compound  symmetry  case  theory  remark  result  lab value
AlIn2Zr6  P-62m  -  r²SCAN  -  Zr 4d electron count per atom (filled states) 3.0; zirconium 4d band centre (filled states only, Fermi level at zero) -1.19 eV; In 5s electron count per atom (filled states) 1.2; indium 5s band centre (filled states only, Fermi level at zero) -5.81 eV; In 5p electron count per atom (filled states) 2.5; indium 5p band centre (filled states only, Fermi level at zero) -1.92 eV  -
Mg12Ba2Ge7  P-3  -  r²SCAN  has imaginary modes; without LO-TO splitting  highest phonon wavenumber at q = 0 (without LO–TO splitting) 311 cm^-1  -
Al2InMg9  P4/mmm  -  r²SCAN  -  ε2 at 3 eV excluding the intraband (Drude) term 5.3; ε2 at 5 eV excluding the intraband (Drude) term 0.93  -
Ca3Pt3Tl2Pb  Amm2  -  r²SCAN  -  unscreened free-electron (Drude) plasma energy 3.79 eV; minimum Drude plasma frequency over polarization directions 3.67 eV; energy of the lowest-lying plasmon 10.81 eV; Q_LSP (−ε′/ε″) at 633 nm 0.33; solar absorptance of an opaque sample 40 %; visible light transmission (VLT) through a 10 nm film 28 %  -
Mn2LaSr2O7  I4mm  -  HSE06  -  calculated band gap in one spin channel 3.97 eV  -
HfSc2MgN4  P2/m  hole carriers  r2SCAN + SOC  The undoped crystal's own electrons and holes change the coefficient by 10 μV/K or more up to 10¹⁸ per cm³ at 300 K, up to 10²⁰ at 600 K and up to 10²⁰ at 900 K, and the second set's often at heavier doping and lower temperature too. Those values, of which some even have their sign reversed, hang on the gap, and on giving electrons and holes the same relaxation time. r2SCAN usually makes a gap too narrow. HSE06 gives these bands a gap of 0.72 eV  S at carrier concentration 1e+18 cm⁻³ and T = 600 K -89 uV/K; S at carrier concentration 1e+19 cm⁻³ and T = 600 K 39 uV/K; S at carrier concentration 1e+20 cm⁻³ and T = 600 K 218 uV/K; S at carrier concentration 1e+21 cm⁻³ and T = 600 K 91 uV/K  -
vacancy-ordered double perovskite Cs2TeBr6  Fm-3m  -  PBE  -  unit-cell parameter a 11.325 Å  a = 10.888 Å (diffraction)
NbZrC2  R-3m  spin-orbit: if heavy  r2SCAN with the coupling to phonons  -  Sommerfeld coefficient γ (r2SCAN, SOC-corrected where applicable) 4.66 mJ/(mol K²)  -
Ti3Ni3Pd  P63/m  -  r²SCAN  -  E_form -0.38 eV atom⁻¹  -
La4Bi2AsP  P2/m  -  r2SCAN+rVV10  -  resistivity–mean free path product along the worst axis 179 ×10⁻¹⁶ Ω m²  -
C13H15NO5  P-1  -  r2SCAN+rVV10  -  ⟨V_Bader⟩(C) 8.4 Å^3; ⟨V_Bader⟩(H) 6.1 Å^3; ⟨V_Bader⟩(O) 14.0 Å^3; ⟨V_Bader⟩(N) 13.8 Å^3  -
C10H7NS  P-1  -  r2SCAN+rVV10  -  magnitude of e²qQ/h at the S site 29.1 MHz; highest nuclear quadrupole resonance frequency of sulfur 15.8 MHz  -
Bi3SbO7  P-1  N at the O position, Wyckoff position 2i (0.09, 0.93, 0.27), at the chemical potential limit that most favours the defect  r2SCAN with HSE06 band edges  -  midgap formation energy 2.42 eV  -
RuCo2Sc8  C2/m  -  r²SCAN  -  mean imaginary part of the interband dielectric function from 800 to 2500 nm 26  -
pseudowollastonite-type SrSiO3  -  (100) plane strained biaxially by +1.6%  HSE06  -  unit-cell parameter a 12.26 Å; cell parameter along the b axis 7.283 Å; c lattice constant 11.07 Å; mass per unit volume 3.560 g/cc; ⟨dNN⟩ 1.786 Å; shortest O–neighbor distance in the first coordination shell 1.595 Å  SrSiO3 (C2/c): a = 12.305, b = 7.129, c = 10.861 Å (single crystal, single-crystal diffraction, on the paper's own axes); unstrained SrSiO3 (monoclinic, C2/c): density = 3.65 g/cm³
Bi2Ir2NbSc  Pmn21  T = 300 K  r²SCAN  -  phonon frequency at which cumulative κ_lat reaches 50% of the total 48 cm^-1; phonon frequency at which cumulative κ_lat reaches 90% of the total 90 cm^-1  -
NaLi2AcP2  P-3m1  -  PBEsol  -  wavenumber of the lowest-lying optical phonon at the Brillouin zone centre (negative if imaginary) 100.6 cm^-1  -
HgCd2Te3  Cmc21  at 300 K  r2SCAN+rVV10  -  third- to second-order force ratio F3/F2 in percent at classical thermal displacements 26; Γ_4ph as a percentage of Γ_total for heat-carrying phonons 33; 100 × κC/(κP + κC) 14  -
In16As15N  I-43m  -  r2SCAN+rVV10  -  K0 63 GPa  -
AlGaPdNi  F-43m  -  PBEsol  -  ρ(300 K) 11.7 μΩ cm  -
NaPuMoO8Se  I-4  -  r2SCAN+U  -  local magnetic moment on Pu 4.46 μ_B  -
MoNpBa2O6  C2/m  -  r2SCAN+U shifted to the HSE06 gap  -  calculated onset–gap separation (E_onset − E_gap) 0.40 eV; absorption threshold for vertical transitions at α = 10 μm⁻¹ 2.32 eV; direct optical absorption coefficient α at λ = 589 nm 2.1 per μm; photovoltaic efficiency limit of a 0.5 μm film from direct optical transitions 18.8 %  -
InSiO3  P-31m  -  r2SCAN shifted to the HSE06 gap  -  absorption threshold for vertical transitions at α = 1 μm⁻¹ 4.38 eV; calculated onset–gap separation (E_onset − E_gap) 0.02 eV; absorption threshold for vertical transitions at α = 10 μm⁻¹ 5.26 eV; direct optical absorption coefficient α at λ = 589 nm 0.00 per μm; photovoltaic efficiency limit of a 0.5 μm film from direct optical transitions 0.0 %  -
FeCuRaF7  C2  -  r2SCAN+U  -  abs(m_spin) on Cu (SOC) 0.74 μ_B; abs(m_spin) on Fe (SOC) 4.02 μ_B  -
Pnma Sr3GeO(100) on Pa-3 MgTe2(110), fit 2  -  -  r2SCAN+rVV10 with HSE06 band edges  -  valence band lineup (Sr3GeO measured from MgTe2) 1.69 eV; conduction band lineup (Sr3GeO measured from MgTe2) 0.610 eV  -
SnCd2Se2S2  P1  -  PET-OMAD-S (machine-learned potential)  -  volume per atom 26.2 Å3/atom  -
VCoO4  Cmcm  -  the Bethe-Salpeter equation (on r2SCAN's bands)  -  Bethe-Salpeter binding energy Eb of the first singlet exciton 0.669 eV; E(first non-dark singlet) − E(S1) 465 meV; energy of the lowest singlet exciton relative to the lowest triplet 483.9 meV  -
PtMn2Ti  P4/mmm  -  r²SCAN  -  abs(m_spin) on Ti (SOC) 1.10 μ_B; abs(m_spin) on Mn (SOC) 3.56 μ_B; total spin moment (SOC included) 5.84 μB per formula unit  -
CuRh2Ir2  Cm  pressurized to 20 GPa  PBEsol  -  volume per atom 12.6 Å3/atom  -
LaMg2TaN4  Pmn21  -  r²SCAN  -  max. thickness-shear k² 10.1 %; largest thin-film piezoelectric coefficient e31,f 1.22 C/m2; largest piezoelectric energy harvesting (PEH) figure of merit 11.1 GPa  -
AgAlS2  P-4m2  at 0.5 GPa  r²SCAN  -  wavenumber of the lowest-lying optical phonon at the Brillouin zone centre (negative if imaginary) 63.81 cm^-1; relative permittivity εr (electronic contribution, averaged over directions) 5.275; mean long-wavelength refractive index 2.297; ne − no 0.136  AgAlS2 (chalcopyrite, I-42d) at ambient pressure: refractive index = 2.3
SrFe2P2  I4/mmm  -  r²SCAN  -  ⟨V_Bader⟩(Sr) 18.5 Å^3; ⟨V_Bader⟩(Fe) 11.9 Å^3; ⟨V_Bader⟩(P) 23.1 Å^3  -